{"compound": "Co5 Ge7", "space_group": "I4mm", "method": "r2SCAN", "B0 [GPa]": 163}
{"compound": "Ge6 Pd1 Y2", "space_group": "Amm2", "method": "r2SCAN", "calculated band gap Eg [eV]": 0.00}
{"compound": "strontium titanate", "system": "nickel hopping between interstitial positions, tetragonal, q = +2", "method": "CCSD(T) embedded in RPA+", "remark": "At the highest saddle the closed shell isn't the lowest electronic state; If the spin changes on the way, to 2 unpaired electrons, the barrier in r2SCAN could be as low as 1.77 eV; If the spin changes on the way, to 2 unpaired electrons, the barrier in HSE06 could be as low as 1.78 eV; this method missed its lab check", "migration energy for three-dimensional diffusion [eV]": 2.95}
{"compound": "Ti6CoAl2", "space_group": "P-62m", "method": "r2SCAN", "shear elastic modulus [GPa]": 63.2, "E [GPa]": 162, "ν": 0.28, "mass density [g/cm^3]": 4.58, "bulk modulus B [GPa]": 123, "universal anisotropy factor AU": 0.08}
{"compound": "Ca2TiSnSi2O10", "space_group": "P-1", "system": "F on O's site, site 2i at 0.27 0.39 0.6", "method": "r2SCAN with HSE06 band edges", "remark": "further charges may be stable", "ZPL for capture of a valence-band hole (initial charge state 0) [eV]": 3.90, "relaxation energy for hole capture in charge state 0 [eV]": 1.01, "average phonon energy for hole capture in charge state 0 [meV]": 83, "Huang–Rhys factor S (lower bound, hole capture, q = 0)": 12.1, "ΔEb (classical, nonradiative hole capture, q = 0) [eV]": 2.08, "PL band maximum ħω_max for radiative capture of a VBM hole in charge state 0 [eV]": 2.90}
{"compound": "Au(001) on Si3N4(0001) (α-silicon nitride structure)", "method": "r2SCAN+rVV10", "remark": "this method failed its lab check", "work of separation (WoS) [J/m2]": 1.13, "work of adhesion (capped at twice the metal surface energy) [J/m2]": 1.13, "Young's contact angle [°]": 101}
{"compound": "triiron tetraselenide", "space_group": "C2/m", "observed": "ordered moment 2.27 μB (monoclinic Cr3S4 type, powder, for Fe, 4.2 K, neutron diffraction)", "method": "LAK", "density of electronic states g(E) within roughly 0.2 eV on either side of the Fermi level [states/eV per atom]": 0.440, "spin polarization around the Fermi energy [%]": -6.98, "largest local spin magnetic moment μ_spin [Bohr magnetons]": 2.437}
{"compound": "La1 N3 Ta1 Zr1", "space_group": "P2_1/m", "method": "r2SCAN", "shear elastic modulus [GPa]": 127, "E [GPa]": 320, "ν": 0.26, "mass density [g/cm^3]": 9.39, "bulk modulus B [GPa]": 223, "universal anisotropy factor AU": 0.21}
{"compound": "Bi2 Ca3 Te6", "space_group": "R-3m", "method": "r2SCAN+rVV10", "shear elastic modulus [GPa]": 21, "E [GPa]": 53}
{"compound": "Ir1 Ni1 Sc1 Sn1", "space_group": "F-43m", "method": "r2SCAN", "mean Bader basin volume V_Bader of Sc [Å3]": 9.8, "mean Bader basin volume V_Bader of Ni [Å3]": 14.1, "mean Bader basin volume V_Bader of Ir [Å3]": 22.9, "mean Bader basin volume V_Bader of Sn [Å3]": 17.2}
{"compound": "Sn2S3Se", "space_group": "Ima2", "method": "r2SCAN", "lowest zone-center optical phonon frequency (negative if imaginary) [1/cm]": 59.69, "directionally averaged lattice thermal conductivity κL at 300 K [W m-1 K-1]": 5.262, "directionally averaged lattice thermal conductivity at 300 K without isotope scattering [W m-1 K-1]": 5.337}
{"compound": "Au3 La4 Pt1", "space_group": "Pmm2", "system": "(011) slab, Au termination above Au and La and, on the other side, La termination above La and Pt", "method": "r2SCAN", "average surface formation energy [J/m2]": 1.12, "mean tensile surface stress τ (in-plane average) [N/m]": 0.4}